Computed values

When ScSn2TaO6 in Fm-3m is calculated with vdW-DF-C09, the CBM effective mass is 0.25 m_e.

When CdHgZn2Te4 in Cm is calculated with PET-OMat-S (machine-learned potential), the modulus of rigidity (Hill average) is 16.72 GPa, the E_Hill is 43.66 GPa, the Poisson's ratio (Voigt–Reuss–Hill average) is 0.305, the aggregate compressional wave velocity VP is 3.152 km s⁻¹, the aggregate shear-wave velocity VS is 1.668 km s⁻¹ and the elastic Debye temperature θD is 173.2 K.

When RaTl2Po2 in R-3m, no. 166 is calculated with HSE06+D3, the formation energy from the elements is -0.73 eV per atom.

When C10H13N3O7 in P21 is calculated with HSE06 hybrid DFT, the computed electronic band gap is 3.88 eV.

We ran r2SCAN meta-GGA on LaScNi2 in R-3m, no. 166 and found that its principal EFG component Vzz at the La site is -4.05 ×10²¹ V/m², its EFG asymmetry parameter η at the La site is 0.00, its abs(CQ) for La is 20.2 MHz, its highest nuclear quadrupole resonance frequency of lanthanum is 4.32 MHz, its principal EFG component Vzz at the Sc site is 6.37 ×10²¹ V/m² and its EFG asymmetry parameter η at the Sc site is 0.00.

Experiment gives undoped ZrSiO4 (I41/amd) a band gap of 7.1 eV (estimate from synchrotron-excited luminescence spectra). When arsenic substituting for oxygen in scheelite-type zirconium silicate (1 in 16) is calculated with HSE06 hybrid DFT, the computed largest energy gap near the Fermi level is 1.607 eV, the computed HOMO-LUMO energy gap ΔEHL is 1.607 eV, the total spin magnetic moment of the cell is 1 μ_B and the largest atomic spin magnetic moment is 0.337 μ_B.

We ran derived from HSE06, and from the study of self-trapping (r2SCAN, with the carrier's self-interaction removed), with any spin-orbit correction on cubic pyrochlore calcium pyrotantalate and found that its computed electron polaron level relative to the valence band maximum, with any spin-orbit correction to Eg is 2.89 eV.

When CoFeAlO4 in P4122, no. 91 is calculated with r2SCAN+U, the Co root mean square displacement (1D RMSD) at 0 K is 0.039 angstrom, the Fe root mean square displacement (1D RMSD) at 0 K is 0.038 angstrom, the Al root mean square displacement (1D RMSD) at 0 K is 0.043 angstrom and the O root mean square displacement (1D RMSD) at 0 K is 0.050 angstrom.